First-principles data

r²SCAN gives YMn3GaGe (space group P-6m2) a volume of 17.7 A^3/atom.

r²SCAN gives B32 GaLi a volume of 14.7 A^3/atom. As measured, GaLi (Fd-3m) has a volume of 14.54 Å³/atom (diffraction).

PET-OMat-S (machine-learned potential) predicts that orthorhombic Ni4SnY (space group Cmmm) has a volume of 15.2 A^3/atom.

r²SCAN predicts that tetragonal AsP2Y3 (space group I4/mmm) has a volume of 23.5 A^3/atom.

r²SCAN predicts that orthorhombic Au4Ge4La3 (space group Immm) has a volume of 22.7 A^3/atom.

r²SCAN predicts that tetragonal O4RhTa (space group I4_1md) has a volume of 11.2 A^3/atom.

PET-OMAD-S (machine-learned potential) predicts that orthorhombic Ag2PdSr (space group Cmcm) has a volume of 21.3 A^3/atom.

r²SCAN+rVV10 predicts that monoclinic Bi2CrCuO6 (space group C2/m) has a volume of 11.9 A^3/atom.

r²SCAN+U predicts that monoclinic GeMoO2 (space group P2/c) has a volume of 13.5 A^3/atom.

r²SCAN predicts that monoclinic IrNiPd2Si4 (space group Pm) has a volume of 14.0 A^3/atom.

r²SCAN+SOC predicts that tetragonal Au2Nb3 (space group I4/mmm) has a volume of 17.6 A^3/atom. Experiment gives Au2Nb3 (I4/mmm) a volume of 17.34 Å³/atom (diffraction).

LDA gives triclinic Cl3Ga (space group P-1) (at 8 GPa) a volume of 18.7 A^3/atom. In experiments on Cl3Ga (C2/m) at ambient pressure, the volume is 29.31 Å³/atom (diffraction).

HSE06 predicts that monoclinic MoP2 (space group C2/m) has a volume of 14.3 A^3/atom.

r²SCAN+rVV10 gives orthorhombic As2Ba2Zn (space group Ibam) a volume of 30.2 A^3/atom. As measured, it has a volume of 30.14 Å³/atom (200 K, diffraction).

r²SCAN+rVV10 predicts that rhombohedral Cl3Cs8FI4 (space group R-3m) has a volume of 45.9 A^3/atom.

PET-OMat-S+D3(BJ) (machine-learned potential) gives BaZrO3 (space group I4/mcm) (+1.5% biaxial strain in the (001) plane) (remark: doubtful) a volume of 15.3 A^3/atom. In experiments on unstrained BaZrO3 (Pm-3m), the volume is 14.73 Å³/atom (diffraction).